DFT results

## NaBeAs [P6_3/mmc, No. 194]
r2SCAN+rVV10 results
remark: without LO-TO splitting
highest Γ-point phonon frequency: 586 1/cm

## cubic LuH2, biaxially strained by +1.5% in the (001) plane
PET-MAD-S 1.6 (machine-learned potential) results
remark: without LO-TO splitting
highest Γ-point phonon frequency: 1222 1/cm
expt.: unstrained LuH2 (Fm-3m): highest zone-centre phonon = 1200 cm⁻¹ (powder, Raman spectroscopy)

## AlBNAs [R3m], +1.6% biaxial strain in the (10-10) plane
DFT (PBEsol) results
remark: without LO-TO splitting
highest Γ-point phonon frequency: 826 1/cm

## zinc-blende BeSe [F-43m], +1.5% uniaxial strain along [111]
DFT (PBEsol) results
remark: without LO-TO splitting
highest Γ-point phonon frequency: 506 1/cm
expt.: BeSe (F-43m): highest zone-centre phonon = 501 cm⁻¹ (film, Raman scattering)

## MoZrN2 [P4/nmm, No. 129]
SevenNet-0 (machine-learned potential) results
remark: without LO-TO splitting
highest Γ-point phonon frequency: 479 1/cm

## tetragonal TlInSe2 [I4/mcm, No. 140]
DFT (r2SCAN) results
remark: without LO-TO splitting
highest Γ-point phonon frequency: 232 1/cm

## Nb2TaC3 [P-3m1]
DFT (r2SCAN) results
remark: without LO-TO splitting
highest Γ-point phonon frequency: 656 1/cm

## LuAlF6 [P4_2/n, No. 86]
DFT (r2SCAN) results
remark: without LO-TO splitting
highest Γ-point phonon frequency: 659 1/cm

## PtCuAl3 [P3m1, No. 156]
SevenNet-0 (machine-learned potential) results
remark: without LO-TO splitting
highest Γ-point phonon frequency: 325 1/cm

## In5Sn [R32, No. 155]
PET-MAD-S 1.6 (machine-learned potential) results
remark: without LO-TO splitting
highest Γ-point phonon frequency: 109 1/cm

## MgAl2O4 spinel, under 4.5 GPa pressure
DFT (PBEsol) results
remark: without LO-TO splitting
highest Γ-point phonon frequency: 766 1/cm
expt.: MgAl2O4 (cubic spinel, Fd-3m) at ambient pressure: highest zone-centre phonon = 768 cm⁻¹ (single crystal, confocal Raman)

## ordered AlP0.75As0.25 [Amm2, No. 38], biaxially strained by -1.2% in the (001) plane
DFT-LDA results
remark: without LO-TO splitting
highest Γ-point phonon frequency: 437 1/cm

## rutile RuO2
PET-OMAD-S (machine-learned potential) results
remark: without LO-TO splitting
highest Γ-point phonon frequency: 713 1/cm
expt.: highest zone-centre phonon = 716 cm⁻¹ (rutile, single crystal, B2g, highest of Raman-active modes only, Raman scattering)

## B2 CoAl [Pm-3m], at 9 GPa
EAM (force field) results
remark: without LO-TO splitting
highest Γ-point phonon frequency: 418 1/cm

## Ti2RuAl [P4/mmm]
DFT (PBEsol) results
remark: without LO-TO splitting
highest Γ-point phonon frequency: 320 1/cm

## NaTi2N3 [P-3m1]
DFT (PBEsol) results
remark: without LO-TO splitting
highest Γ-point phonon frequency: 677 1/cm

## Bi2ThB2O8 [R-3m, No. 166]
r2SCAN+rVV10 results
remark: without LO-TO splitting
highest Γ-point phonon frequency: 1018 1/cm

## wurtzite ZnSe [P63mc]
DFT (r2SCAN) results
remark: without LO-TO splitting
highest Γ-point phonon frequency: 213 1/cm
expt.: ZnSe (zinc blende, F-43m): highest zone-centre phonon = 205 cm⁻¹ (powder, 300 K, Raman scattering)

## In2AlAs2Sb [I-4m2, No. 119]
DFT (PBEsol) results
remark: without LO-TO splitting
highest Γ-point phonon frequency: 322 1/cm

## BeZn2S3 [P3m1, No. 156]
DFT (PBEsol) results
remark: without LO-TO splitting
highest Γ-point phonon frequency: 586 1/cm

## ordered Mg0.5Zn0.5O [R-3m, No. 166], biaxially strained by -1.5% in the (11-20) plane
DFT (PBEsol) results
remark: without LO-TO splitting
highest Γ-point phonon frequency: 548 1/cm

## ordered In0.5Ga0.25Al0.25Sb [P-42m, No. 111]
DFT (PBEsol) results
remark: without LO-TO splitting
highest Γ-point phonon frequency: 298 1/cm

## rock-salt HfN [Fm-3m, No. 225], uniaxial [001] strain of +3%
DFT (PBEsol) results
remark: without LO-TO splitting
highest Γ-point phonon frequency: 513 1/cm

## TiWIrCu [P4mm, No. 99]
DFT (PBEsol) results
remark: without LO-TO splitting
highest Γ-point phonon frequency: 276 1/cm